Simulation summary

| Crystal | Space group | Case | experiment | Functional | Remark | Highest optical phonon frequency at Γ [cm⁻¹] |
|---|---|---|---|---|---|---|
| USi3 (uranium trisilicide) | #221 | biaxially strained by +1% in the (001) plane | - | PET-OMat-S (machine-learned potential) | without LO-TO splitting | 329 |
| CrSi2 (chromium disilicide) | #70 | biaxially strained by +2% in the (001) plane | CrSi2 (P6222): highest zone-centre phonon 456 cm⁻¹ (the highest Raman-active mode, at 295 K, by Raman spectroscopy, on a single crystal) | PET-OMat-S (machine-learned potential) | without LO-TO splitting | 493 |
| silver magnesium gallium fluoride (AgMgGaF6) | #163 | - | - | r2SCAN | without LO-TO splitting | 563 |
| La2SnN2Se2 | #139 | - | - | PET-OMat-S+D3(BJ) (machine-learned potential) | without LO-TO splitting | 676 |
| InGa3PSb3 | P3m1 | - | - | SevenNet-0 (machine-learned potential) | without LO-TO splitting | 317 |
| tin magnesium sulfide (SnMgS2) | #122 | - | - | PET-MAD-S 1.6 (machine-learned potential) | without LO-TO splitting | 334 |
| yttrium lanthanum nitride (Y5LaN6) | #12 | - | - | PET-MAD-S 1.6 (machine-learned potential) | without LO-TO splitting | 541 |
| Na5Pr4Ge4O16F | #82 | - | - | r2SCAN | without LO-TO splitting | 806 |
| sodium silver sulfide (NaAgS) | #216 | - | - | PBEsol | without LO-TO splitting | 242 |
| sodium cobalt aluminum oxide (Na3Co2AlO6) | #164 | - | - | r²SCAN+U | without LO-TO splitting | 778 |
| VNi2Al intermetallic | #123 | - | - | vdW-DF-cx | without LO-TO splitting | 333 |
| Te4As3PI4 | #156 | under uniaxial strain of +1.6% in the [1-100] direction | - | r²SCAN+D3(BJ) | without LO-TO splitting | 256 |
| 1T-palladium diselenide | #164 | shear strain of +0.75% between the [0001] and [1-100] directions | unstrained PdSe2 (orthorhombic puckered pentagonal layered, Pbca): highest zone-centre phonon 271.5 cm⁻¹ (300 K, Raman) | PET-OMat-S (machine-learned potential) | without LO-TO splitting | 228 |
| Pt3Ga intermetallic | #140 | - | - | r2SCAN | has imaginary modes; without LO-TO splitting | 226 |
| strontium neodymium oxide (Sr3Nd4O9) | #9 | - | - | r²SCAN0 | without LO-TO splitting | 550 |
| gallium aluminum nitride (GaAlN2) | #59 | shear strain of +4.5% between the [010] and [001] directions | - | PBEsol | without LO-TO splitting | 674 |
| CaMg2Cu4 | I4/mmm | - | - | PET-OMat-S (machine-learned potential) | without LO-TO splitting | 394 |
| Ti4RhCu intermetallic | #65 | - | - | r2SCAN | without LO-TO splitting | 321 |
| SrZnSi | P63/mmc | - | - | PET-OMat-S (machine-learned potential) | without LO-TO splitting | 281 |
| La3FeSb | P4mm | - | - | MACE-MPA-0 (machine-learned potential) | without LO-TO splitting | 120 |
| titanium zinc cobalt nitride (Ti4ZnCoN2) | #38 | +2.4% equibiaxial strain in (010), other strain components zero | - | PET-OMat-S (machine-learned potential) | without LO-TO splitting | 583 |
| cesium palladium hydride (CsPdH3) | #194 | - | - | LDA | without LO-TO splitting | 1473 |
| Ge2As2Se5 | #164 | - | - | r²SCAN+rVV10 | has imaginary modes; without LO-TO splitting | 235 |
| Y3Co2Zn intermetallic | #123 | - | - | r2SCAN | without LO-TO splitting | 178 |